DFT results

Sr2Mn2O5 (strontium manganese oxide) (space group No. 55), (010) surface plane, terminated by half a layer of O over O and Mn, from the bulk band edges | r2SCAN+U | valence band maximum below the vacuum level 5.69 eV
Hf6FeSe2 (hafnium iron selenide) (space group No. 189) | r2SCAN | G 75.5 GPa | Young's modulus E 191 GPa | Poisson's ratio σ 0.27 | density ρ 12.7 g/cc | hydrostatic bulk modulus 136 GPa | universal anisotropy index (5G_V/GR + KV/KR − 6) 0.19
InTe3 (indium telluride) (space group No. 63) | r2SCAN+rVV10 | average Bader volume of In 21.5 Å³ | average Bader volume of Te 33.8 Å³
Cd2ZnTe3 (space group Cc), neutral Zn vacancy | r2SCAN | vacancy-induced change in total magnetic moment 0.00 μ_B
FeIn2O4 (iron indium oxide) (space group No. 141) | r2SCAN+U | root-mean-square displacement of iron along the c axis at 298 K 0.072 Å | rms displacement of Fe perpendicular to c at 298 K 0.097 Å | root-mean-square displacement of indium along the c axis at 298 K 0.069 Å | rms displacement of In perpendicular to c at 298 K 0.071 Å | root-mean-square displacement of oxygen along the c axis at 298 K 0.076 Å | rms displacement of O perpendicular to c at 298 K 0.078 Å
cubic InP (100)/rhombohedral GeTe (11-20) heterostructure | r2SCAN+rVV10 with HSE06 band edges | valence-band edge of InP above that of GeTe -0.797 eV | conduction-band edge of InP above that of GeTe -0.121 eV
C6H28N6S6Pb2 (space group No. 2) | MACE-MPA-0 (machine-learned potential) | bulk modulus B 12 GPa
SrCoO3 (strontium cobalt oxide) (space group No. 15) | HSE06 | computed minimum direct band gap 2.92 eV
Mg7SiN6 (space group No. 72) | r2SCAN | average Bader volume of Mg 5.3 Å³ | average Bader volume of Si 3.2 Å³ | average Bader volume of N 19.7 Å³
MgHg2CdTe4 (magnesium mercury cadmium telluride) (space group No. 121), T/K = 300 | r2SCAN+rVV10 | lattice heat conductivity 0.70 W/(m·K) | κL (isotopically pure) 0.70 W/(m·K) | phonon thermal conductivity for a grain size of 100 nm 0.52 W/(m·K) | lattice thermal diffusivity (D_lat) 0.60 mm²/s | volumetric heat capacity at constant volume 1.17 MJ/(m³ K) | heat-capacity-weighted anharmonic linewidth-to-frequency ratio in percent 6.1
Ag5BiO4 (silver bismuth oxide) (space group No. 14) | HSE06 | computed bandgap 2.59 eV
tetragonal Y2BiO2 (103)/trigonal CaCd2As2 (0001) | r2SCAN+rVV10 | minimum distance across the interface d_min 2.35 Å | interface dipole potential -0.28 eV
Pm-3m HoHg(100) on Pm-3n Nb3Pt(100) | r2SCAN+rVV10 | work of separation 3.60 J m-2 | minimum distance across the interface d_min 3.02 Å | ΔΦ (HoHg relative to Nb3Pt) -1.04 eV
Sr2FeF7 (strontium iron fluoride) (space group No. 14) | r2SCAN+U | phonon contribution to the Helmholtz free energy (T = 50 K) 47 meV/atom | phonon contribution to the Helmholtz free energy (T = 100 K) 44 meV/atom | phonon contribution to the Helmholtz free energy (T = 200 K) 32 meV/atom | phonon contribution to the Helmholtz free energy (T = 298 K) 10 meV/atom | phonon contribution to the Helmholtz free energy (T = 600 K) -96 meV/atom | phonon contribution to the Helmholtz free energy (T = 1000 K) -295 meV/atom
SrZrO3 (space group P4/mbm) | r2SCAN | ∂Eg/∂p 12.4 meV/GPa | computed V(dE_g/dV) -1.92 eV | computed volume deformation potential of the minimum direct band gap -0.25 eV | hydrostatic bulk modulus 155 GPa [experiment: SrZrO3 (Pnma): bulk modulus = 157 GPa (powder, quoted from McKnight et al. and Knight and Bull)]
Pb5Se4Te (space group No. 139) | PBEsol | bulk modulus B 51 GPa
CsCdInP2 (cesium cadmium indium phosphide) (space group No. 12) | r2SCAN | lattice parameter a 14.04 Å | b-axis lattice constant 4.351 Å | unit-cell parameter c 10.28 Å | density ρ 4.520 g/cc | average nearest-neighbor distance 2.794 Å | conventional-cell β 99.07 degrees
HgSbF6 (space group No. 132) | r2SCAN | distance to the convex hull 87 meV/atom | E_coh 3.16 eV per atom | density ρ 5.59 g/cc | SOC-corrected formation energy -2.111 eV per atom
Al5N2P2As (space group No. 160), uniaxially strained by -1% along [1-100] | r2SCAN+rVV10 | computed bandgap 0.00 eV
Sc2Fe2C3 (scandium iron carbide) (space group No. 12) | r2SCAN | Drude plasma frequency 1.38 eV | rms band velocity at the Fermi level 1.93 ×10⁵ m/s | product of electrical resistivity ρ and carrier mean free path λ 53.9 ×10⁻¹⁶ Ω m² | lowest plasma frequency ωp 1.13 eV | maximum plasma energy ħω_p 1.51 eV | resistivity × MFP along the best axis 44.4 ×10⁻¹⁶ Ω m²
CuGa2AsTe2 (space group No. 119), electrons in the conduction band | r2SCAN+SOC (remark: The undoped crystal's own electrons and holes change the coefficient by 10 μV/K or more up to 10¹⁸ per cm³ at 600 K and up to 10¹⁹ at 900 K, and the second set's often at heavier doping and lower temperature too. Those values hang on the gap, and on giving electrons and holes the same relaxation time. r2SCAN usually makes a gap too narrow. HSE06 gives these bands a gap of 0.77 eV) | thermopower at 900 K for a doping level of 1e+18 cm⁻³ -212 μV/K | thermopower at 900 K for a doping level of 1e+19 cm⁻³ -306 μV/K | thermopower at 900 K for a doping level of 1e+20 cm⁻³ -202 μV/K
Mn-Ni-Al compound MnNi3Al4 (space group No. 123) | r2SCAN | total magnetic moment per atom 0.00 μB/atom
V2IrSi2 (vanadium iridium silicide) (space group No. 127), 193Ir nuclear gamma resonance (NGR) spectrum | r2SCAN | chemical isomer shift of Ir relative to iridium metal 0.27 mm/s
rhombohedral In5Cl9 (01-12)/SnSe (100) (Pnma) heterostructure | r2SCAN+rVV10 with HSE06 band edges | valence-band edge of In5Cl9 above that of SnSe -2.72 eV | conduction-band edge of In5Cl9 above that of SnSe -0.0172 eV
RbAgCoCl4 (space group P21/m) | r2SCAN+U+rVV10 | NN Co–Cl separation 2.25 Å | NN Ag–Cl separation 2.55 Å | NN Rb–Cl separation 3.19 Å
InGaAsSb (space group Pmmn) | PBEsol (remark: doubtful) | N(E) within ~0.2 eV of EF 0.336 states/eV per atom
K4LiSn2N3 (space group P212121) | r2SCAN | density ρ 2.57 g/cc | energy relative to competing phases 56 meV/atom | E_coh 2.82 eV per atom
CsPuF3 (cesium plutonium fluoride) (space group No. 12) | r2SCAN shifted to the HSE06 gap | computed absorption onset energy minus bandgap 0.02 eV | absorption coefficient at 589 nm from direct transitions 21 per μm | photovoltaic efficiency limit of a 0.5 μm film from direct optical transitions 27.0 %
GaAl2Sb3 (gallium aluminum antimonide) (space group No. 9) | HSE06 | computed minimum direct band gap 1.59 eV | computed fundamental gap including spin–orbit effects 1.36 eV | computed smallest same-k valence-to-conduction gap with SOC 1.36 eV
CaRhIrO6 (calcium rhodium iridium oxide) (space group No. 163) | r2SCAN | EFG Vzz (Ca) -1.04 ×10²¹ V/m² | (Vxx − Vyy)/Vzz at the Ca site 0.26 | magnitude of the Ca quadrupole coupling constant 1.02 MHz | highest ν_NQR(Ca) 0.217 MHz | EFG Vzz (Rh) 3.42 ×10²¹ V/m²
HfZr2Ni9 (space group P4/mmm) | r2SCAN | C11 280 GPa | C12 145 GPa | C13 145 GPa | C33 279 GPa | C44 88.1 GPa | C66 88.4 GPa
GdPtF7 (gadolinium platinum fluoride) (space group No. 14) | HSE06 | computed minimum direct band gap 4.68 eV | computed fundamental gap including spin–orbit effects 4.48 eV